anti-ThCr2Si2-type La₂BiO₂ by HSE06 -> lowest optical-branch frequency at the BZ center (negative for an imaginary mode) 56.61 cm⁻¹
SrIn₄Sn [#191] by r2SCAN -> N(EF) 0.38 per eV per atom
Ga₄SnSb₂Te [#82], temperature: 600, bands: hse06, carriers: electrons, doping: 19 by AMSET without the carriers' screening of phonons (r²SCAN's bands fitted to HSE06's, with spin-orbit coupling) -> relative contribution of polar optical phonons to electron scattering in the pure crystal at 600 K 75 %, Fröhlich scattering rate for electrons in the pristine material at 600 K 11.4 per ps, electrical conductivity σ calculated with AMSET for 10¹⁹ cm⁻³ electron doping at 600 K 672 S/cm, thermoelectric power from AMSET for 10¹⁹ electrons/cm³ at 600 K -246 μV/K
FeCu₅ [#12] by r2SCAN -> G 57.5 GPa, Young's modulus 154 GPa, Poisson's coefficient ν 0.34, mass per unit volume 8.91 g cm⁻³, inverse volume compressibility 160 GPa, universal anisotropy index A^U 1.8
AgAuZnGeTe₄ [#82] by r2SCAN -> lowest optical-branch frequency at the BZ center (negative for an imaginary mode) 20.02 cm⁻¹
CrSbSe3 [P21/m] by r²SCAN+rVV10 -> G 18.7 GPa, Young's modulus 47.7 GPa, Poisson's coefficient ν 0.28, mass per unit volume 5.63 g cm⁻³, inverse volume compressibility 31.9 GPa, universal anisotropy index A^U 2.3
Rb₂PbPu₃O₁₂ [#2] by r²SCAN+U -> ΔEf -2.3 eV per atom
RuIn4 [Im-3m] by r2SCAN -> perceptual lightness L* 79, colour parameter a* -4, yellowness (b*) 0.00, chroma (C*ab) 4
matlockite-type barium fluorobromide [#129] by r2SCAN -> compression modulus 41 GPa; vs lab value: bulk modulus = 42 GPa (powder, high-pressure X-ray diffraction)
amorphous Ge7Se68S25 by r²SCAN+rVV10 (remark: a learned potential made the glass) -> dens. 3.69 g cm⁻³
CoAl(110) on Hf-ended SrHfO3(010) (orthorhombic perovskite structure) by r²SCAN+rVV10 -> equilibrium interfacial distance d0 1.49 Å
Cr₂Co₃Ir₃ [#6] by r2SCAN -> magnetic moment 0.2 μ_B/atom
beryllium diphosphide (BeP₂) [#15], substitutional C on the P site, 8f site at (0.17, 0.06, 0.92), most favorable growth conditions for the defect by r²SCAN with HSE06 band edges -> formation energy with the Fermi level at midgap 1.68 eV
Ba₂YCu₂CoO₇ [#47] by r²SCAN+U -> closest Co–O contact distance 1.80 Å, closest Cu–O contact distance 1.93 Å, closest Y–O contact distance 2.39 Å, closest Ba–O contact distance 2.75 Å
HgZn6Te7 [I-4m2] by MACE-MPA-0 (machine-learned potential) -> cell volume per atom 31 Å^3/atom
GaAlO₃ [#155], O-site vacancy, 9e (0.71, 0, 0.5) by r²SCAN with HSE06 band edges -> no-phonon line energy for electron trapping by the defect in charge state +1 3.03 eV, relaxation energy for electron capture in charge state +1 1.71 eV, average phonon energy for electron capture in charge state +1 51 meV, lower limit on the Huang–Rhys factor for electron capture by a center of charge +1 33.5, classical barrier for nonradiative electron capture in the +1 charge state 0.26 eV, emission maximum assuming radiative electron capture by a center of charge +1 1.32 eV
C₆H₁₀N₄ [#14] by r²SCAN+rVV10 -> C 2p orbital occupancy per atom 2.7, occupied C 2p band centre relative to the VBM -5.93 eV, H 1s orbital occupancy per atom 0.7, occupied H 1s band centre relative to the VBM -6.43 eV, N 2p orbital occupancy per atom 3.8, occupied N 2p band centre relative to the VBM -4.50 eV
NaDySe₂ [#166], valence-band holes by HSE06 -> (S²σ/τ)_max at T = 300 K 15 ×10¹⁰ W/(m K² s), (S²σ/τ)_max at T = 600 K 38 ×10¹⁰ W/(m K² s), (S²σ/τ)_max at T = 900 K 61 ×10¹⁰ W/(m K² s)
amorphous Si–Al–Ge–O (17.9 at.% Si, 14.3 at.% Al, 3.6 at.% Ge and 64.3 at.% O) by r²SCAN+rVV10 (remark: a learned potential made the glass) -> high-frequency relative permittivity (ε∞) 2.45, static relative permittivity 5.55
Mg2ZnP2 [P3m1], electrons by HSE06+SOC -> thermoelectric power at 600 K and a carrier density of 1e+18 cm⁻³ -582 μV/K, thermoelectric power at 600 K and a carrier density of 1e+19 cm⁻³ -385 μV/K, thermoelectric power at 600 K and a carrier density of 1e+20 cm⁻³ -200 μV/K, thermoelectric power at 600 K and a carrier density of 1e+21 cm⁻³ -78 μV/K
LaCoAl [C2/m] by r2SCAN -> elastic modulus c11 103 GPa, elastic modulus c12 45.7 GPa, elastic modulus c13 38.9 GPa, elastic modulus c22 139 GPa, elastic modulus c23 34.4 GPa, elastic modulus c33 100 GPa
monoclinic Al₂O₃(100)/monoclinic Ga₂O₃(100) by r²SCAN+rVV10 with HSE06 band edges -> VBO (Al₂O₃ relative to Ga₂O₃) 0.484 eV, CBO (Al₂O₃ relative to Ga₂O₃) 2.95 eV; vs lab value: the interface of Al2O3 with Ga2O3: conduction band offset = 3.16 eV (Al2O3's edge is the higher, single crystal, Al2O3 by PVD, XPS Kraut method); the interface of Ga2O3 with Al2O3: valence band offset = 0.48 eV (in size, film on (-201) Ga2O3, XPS)
C15 TbMn2 [Fd-3m] by r2SCAN -> plasma frequency 1.47 eV, root-mean-square Fermi velocity 1.69 ×10⁵ m/s, product of resistivity and mean free path 42.1 ×10⁻¹⁶ Ω m²
chromium(II) sulfide (CrS) [#131], temperature: 300 by Boltzmann equation in PET-OMat, on a structure that the potential relaxed and DFT didn't -> off-diagonal share of the lattice thermal conductivity at 300 K in an MLIP-based BTE calculation 0.86 %, four-phonon scattering fraction for heat-carrying phonons at 300 K (BTE, MLIP) 15.3 %, phonon mean free path at 50% cumulative lattice thermal conductivity at 300 K (BTE, machine-learning potential) 52.8 nm, MLIP lattice thermal conductivity in the a direction at 300 K from the phonon BTE 21.48 W/m-K, MLIP-based phonon thermal conductivity in the b direction at 300 K from Boltzmann transport theory 21.48 W/m-K, c-axis lattice thermal conductivity at 300 K from the Boltzmann transport equation with a machine-learned potential 10.97 W/m-K